{"formula": "LaLiS2", "sg": "P21/c, No. 14", "xc": "r2SCAN shifted to the HSE06 gap", "long-wavelength refractive index": 2.37, "high-frequency relative permittivity": 5.59, "refractive index at a wavelength of 589 nm": 2.49, "long-wavelength birefringence": 0.037, "birefringence Δn at 589 nm": 0.042, "Abbe number": 14}
{"formula": "SrCa2SnTe4", "sg": "P2/m", "case": "(10-1) surface, ending in CaSnTe2 over SrCaTe2, from the bulk band edges", "xc": "r2SCAN+rVV10", "surface ionization potential [eV]": 5.09}
{"formula": "Bi2LaO4I (102)", "sg": "P4/mmm, No. 123", "case": "outermost layer O, subsurface O and LaBi2I, from the bulk band edges", "xc": "DFT (r2SCAN)", "E_vac − E_CBM [eV]": 4.12}
{"formula": "Fe4Ti3Si4", "sg": "Immm, No. 71", "xc": "DFT (r2SCAN)", "K0 [GPa]": 152}
{"formula": "Sn4Ir", "sg": "P4/nbm, No. 125", "xc": "PET-MAD-S 1.6 (machine-learned potential)", "K0 [GPa]": 66}
{"formula": "RuNb3", "sg": "Pm-3n, No. 223", "case": "Ta incorporated on the Nb sublattice, 1 in every 24 substituted", "xc": "r2SCAN+SOC", "D(E) averaged from about 0.4 eV below to about 0.4 eV above EF [states/eV per atom]": 0.694}
{"formula": "PdNi3Ca2P4", "sg": "P-4m2, No. 115", "xc": "DFT (r2SCAN)", "calculated Eg [eV]": 0.00}
{"formula": "Ir3Si(110) [I4/mcm]/Bi2Se3O10(100) [C2/c] stack", "xc": "r2SCAN+rVV10", "shortest nearest-neighbor distance across the interface [angstrom]": 2.02, "interface dipole [eV]": -1.65}
{"formula": "PtBaF", "sg": "R-3m, No. 166", "xc": "HSE06+SOC", "undoped thermopower at 600 K with ∇T along a [μV/K]": -60, "undoped thermopower at 900 K with ∇T along a [μV/K]": -35, "Seebeck tensor component Scc at 600 K without doping [μV/K]": -659, "Seebeck tensor component Scc at 900 K without doping [μV/K]": -454}
{"formula": "Pt4Pd3Rh", "sg": "I4/mmm, No. 139", "xc": "r2SCAN+SOC", "MAE density [MJ/m³]": 6.38, "magnetocrystalline anisotropy (MCA) [meV per magnetic atom]": 2.4, "anisotropy field Ba [T]": 42, "magnetic hardness parameter": 7.47, "theoretical limit of the magnetic energy product (BH)_max [kJ/m³]": 29, "total spin magnetisation (μ₀M_spin) [T]": 0.38}
{"formula": "Al4Be15O21 (10-10)", "sg": "P31m, No. 157", "xc": "DFT (r2SCAN)", "γ_surf [J/m2]": 1.54}
{"formula": "In0.625Al0.375As0.875Sb0.125/InAs0.1875P0.75Sb0.0625 on GaSb(001)", "xc": "HSE06+SOC", "conduction band discontinuity ΔEc (positive if higher in the second layer) [eV]": -0.108, "valence band discontinuity ΔEv (positive if higher in the first layer) [eV]": 0.114, "calculated band gap Eg of the first layer [eV]": 0.679, "calculated band gap Eg of the second layer [eV]": 0.686}
{"formula": "GdKS2", "sg": "R-3m, No. 166", "xc": "r2SCAN+rVV10", "Weiss temperature θW [K]": -11}
{"formula": "NbTl3S4", "sg": "I-43m, No. 217", "case": "conduction-band electrons", "xc": "HSE06+SOC", "maximum power factor divided by relaxation time at 300 K [×10¹⁰ W/(m K² s)]": 6.4, "maximum power factor divided by relaxation time at 600 K [×10¹⁰ W/(m K² s)]": 20, "maximum power factor divided by relaxation time at 900 K [×10¹⁰ W/(m K² s)]": 35}
{"formula": "Pd on Ge(001)", "xc": "DFT (r2SCAN)", "specific interface energy γi [J/m2]": -2.53}
{"formula": "RbCuScTe3", "sg": "Cmcm", "xc": "r2SCAN+rVV10", "enthalpy of formation [eV atom⁻¹]": -1.00}
{"formula": "AlSr3Sb3", "sg": "Cmce, No. 64", "case": "Er incorporated on the Sr sublattice, frac. coords [0, 0.19, 0.15], Wyckoff symbol 8f", "xc": "r2SCAN+rVV10 with HSE06 band edges", "remark": "further charges may be stable; 4f levels left out", "(+/0) thermodynamic transition level above the valence band edge [eV]": 1.00, "donor ionization energy (+/0) [eV]": 0.02}
{"formula": "amorphous Si81Mg19 oxynitride with 18% N", "xc": "a learned potential", "density [g/cm³]": 2.523, "total atomic number density [atoms/nm³]": 75.793, "average coordination number of the cations": 4.126}
{"formula": "SrKCO3F", "sg": "P-6m2, No. 187", "xc": "HSE06@PBE", "calculated Eg [eV]": 5.95, "measured": "optical gap = 6.36 eV (single crystal, UV transmission cut-off wavelength)"}
{"formula": "SnNiMgO4", "sg": "Imma, No. 74", "xc": "r2SCAN+U", "u_rms(Mg) along a at 298 K [angstrom]": 0.071, "u_rms(Mg) along b at 298 K [angstrom]": 0.073, "298 K rms displacement ⟨u_c²⟩^(1/2) of magnesium atoms [angstrom]": 0.072, "u_rms(Ni) along a at 298 K [angstrom]": 0.066, "u_rms(Ni) along b at 298 K [angstrom]": 0.067, "298 K rms displacement ⟨u_c²⟩^(1/2) of nickel atoms [angstrom]": 0.065}
{"formula": "BaLi2Te2", "sg": "I4/mmm", "xc": "PET-OMat-S+D3(BJ) (machine-learned potential)", "lowest zone-center optical phonon frequency (negative if imaginary) [cm-1]": 64.17}
{"formula": "CIN", "sg": "P4/nmm, No. 129", "xc": "OFR2", "electron effective mass [m0]": 1.07}
{"formula": "SnCuLa3S7", "sg": "P63, No. 173", "xc": "DFT (r2SCAN)", "electron effective mass mn* (density of states) [m0]": 2.2, "CB effective density of states at 300 K [per cm³]": 8.1e+19, "energy separation between the two lowest conduction bands [eV]": 0.17, "valence-band hole effective mass [m0]": 2.0, "hole density-of-states effective mass [m0]": 3.1, "valence band effective density of states Nv at 300 K [per cm³]": 1.4e+20}
{"formula": "In8Bi", "sg": "I4/mmm", "xc": "DFT (r2SCAN)", "In 5s PDOS at EF (states/eV/In atom)": 0.12, "In 5p PDOS at EF (states/eV/In atom)": 0.33, "Bi 6s PDOS at EF (states/eV/Bi atom)": 0.042, "Bi 6p PDOS at EF (states/eV/Bi atom)": 0.51}
{"formula": "HgTl2Cl4", "sg": "Pbam, No. 55", "xc": "r2SCAN+rVV10", "ΔE_hull [meV/atom]": 22, "cohesion energy [eV atom⁻¹]": 2.59, "density [g/cm³]": 6.20, "energy of formation including the spin-orbit interaction [eV atom⁻¹]": -1.001}
{"formula": "Cu6PtNiIr2", "sg": "Pm, No. 6", "xc": "hybrid DFT (HSE06)", "D(E) averaged from about 0.4 eV below to about 0.4 eV above EF [states/eV per atom]": 0.444}
{"formula": "Zn15Au2Ba2", "sg": "R-3m, No. 166", "xc": "DFT (r2SCAN)", "Ba 5p orbital occupancy per atom": 6.0, "centre of gravity of the occupied Ba 5p states with respect to the Fermi energy [eV]": -13.18, "Au 5d orbital occupancy per atom": 9.8, "centre of gravity of the occupied Au 5d states with respect to the Fermi energy [eV]": -4.86, "Zn 3d orbital occupancy per atom": 10, "centre of gravity of the occupied Zn 3d states with respect to the Fermi energy [eV]": -7.54}
{"formula": "ZrSeS", "sg": "P21/m", "xc": "r2SCAN+rVV10", "G-modulus [GPa]": 23.8, "modulus of elasticity in tension [GPa]": 58.1, "Poisson's ratio": 0.22, "density [g/cm³]": 4.59, "bulk modulus (K) [GPa]": 27.2, "A^U": 4.5}
{"formula": "vertical PtS2/PtTeSe heterostructure of monolayers", "xc": "r2SCAN+rVV10", "interlayer binding energy [meV Å⁻²]": 15.02, "vertical distance between the layers [angstrom]": 3.335, "interface dipole [eV]": -0.033}
{"formula": "Zn2CoF6", "sg": "C2/c", "xc": "r2SCAN+U", "G-modulus [GPa]": 25.6, "modulus of elasticity in tension [GPa]": 68.4, "Poisson's ratio": 0.34, "density [g/cm³]": 4.87, "bulk modulus (K) [GPa]": 65.1, "A^U": 1.3}
{"formula": "GaCuTi4", "sg": "Cmmm, No. 65", "xc": "DFT (r2SCAN)", "unscreened free-carrier plasma energy ħω_p [eV]": 3.12, "minimum Drude plasma frequency over polarization directions [eV]": 2.99, "lowest volume plasmon energy Ep [eV]": 16.39, "Q_LSP (−ε′/ε″) at 633 nm": 0.01, "solar absorptance at zero transmittance [%]": 45, "visible light transmittance of a 10 nm film [%]": 20}
{"formula": "ZrHfSe10", "sg": "Amm2, No. 38", "case": "biaxial ε∥ = -2.4%, (001) plane", "xc": "r2SCAN+D3(BJ)", "longest Hf–neighbour distance in the first coordination sphere [angstrom]": 2.716, "strain perpendicular to the (001) plane [%]": 0.811}